compound	space group	functional	result	expt.
C₈H₁₅ClN₂O	P1̄, #2	r2SCAN+rVV10 shifted to the HSE06 gap	principal refractive index at 589 nm (21° from a) 1.57; refractive index n at 30° from [010] (λ = 589 nm) 1.70; refractive index (589 nm, 17° from c) 1.72	-
LiPaPd₂As₂ (lithium protactinium palladium arsenide)	P3̄m1, #164	r2SCAN shifted to the HSE06 gap	n(E ⊥ c) at 589 nm 4.46; refractive index along the c axis at 589 nm 5.33	-
Li₂SrPuO₆ (lithium strontium plutonium oxide)	R3̄, #148	r2SCAN shifted to the HSE06 gap with spin–orbit coupling	n(E ⊥ c) at 589 nm 2.94; refractive index along the c axis at 589 nm 2.19	-
BiSbI6	C2	r2SCAN+rVV10 shifted to the HSE06 gap	n(589 nm, E ⊥ ab) 2.98; RI at 589 nm (along b) 3.10; refractive index for 589 nm light polarised parallel to the a-axis 3.11	-
CsSbCl4F2	P42/m	r2SCAN+rVV10 shifted to the HSE06 gap	n(E ⊥ c) at 589 nm 1.58; refractive index along the c axis at 589 nm 1.64	-
N₄H₄	Pmna, #53	r2SCAN+rVV10 shifted to the HSE06 gap	refractive index for 589 nm light polarised parallel to the a-axis 1.93; RI at 589 nm (along b) 1.54; refractive index along the c axis at 589 nm 1.89	refractive index 1.511 (powder, at 589 nm, least principal value, grain immersion in white light)
AgP₂O₆	Cmcm, #63	r2SCAN shifted to the HSE06 gap	refractive index for 589 nm light polarised parallel to the a-axis 3.26; RI at 589 nm (along b) 3.06; refractive index along the c axis at 589 nm 1.62	-
Na₂TlAcBr₆ (sodium thallium actinium bromide)	R3, #146	r2SCAN+rVV10 shifted to the HSE06 gap	n(E ⊥ c) at 589 nm 1.88; refractive index along the c axis at 589 nm 1.86	-